Q: What does DFT-r2SCAN give for Sc2Co2Pb (P4/mbm) (no spin)?
A: The volume is 17.2 Å³ per atom.

Task: estimate the DFT-r2SCAN result for K2CN2 (P21).
Answer: volume 19.3 Å³ per atom

Q: What does PET-MAD-S 1.6 (machine-learned potential) give for BaScGeH (P-6m2, No. 187)?
A: The volume is 22.9 Å³ per atom.

Q: What does MACE-MPA-0 (machine-learned potential) give for SnSiGe2O8 (C2, No. 5)?
A: The volume is 16.9 Å³ per atom.

Q: What does DFT (LDA) give for CsCl-type ScAu?
A: The volume is 18.3 Å³ per atom.
Experiment gives ScAu (Pm-3m) a volume of 19.14 Å³/atom (diffraction).

Task: estimate the DFT-PBE result for Dy2Pd2In (P4/mbm).
Answer: volume 22.2 Å³ per atom

Task: estimate the DFT-PBEsol result for Pt2Ga3 (P-3m1, No. 164).
Answer: volume 16.3 Å³ per atom
Measurements on it find a volume of 15.95 Å³/atom (diffraction).

Q: What does DFT-r2SCAN give for ScTiGe (I4/mmm, No. 139)?
A: The volume is 18.7 Å³ per atom.

Task: estimate the DFT-PBEsol result for Pt2Cu2Te3S (I4/mmm, No. 139).
Answer: volume 19.0 Å³ per atom

Task: estimate the DFT-PBEsol result for CsHgSiTe3 (C2/m, No. 12).
Answer: volume 36.2 Å³ per atom

Q: What does DFT-r2SCAN give for KAsO3 (Pbcn, No. 60)?
A: The volume is 16.0 Å³ per atom.
In the lab, it shows a volume of 15.79 Å³/atom (100 K, diffraction).

Q: What does DFT-PBEsol give for cubic InP (F-43m, No. 216) (-2.4% strain applied along the [111] axis)?
A: The volume is 25.1 Å³ per atom.
As measured, unstrained InP (F-43m) has a volume of 25.41 Å³/atom (diffraction).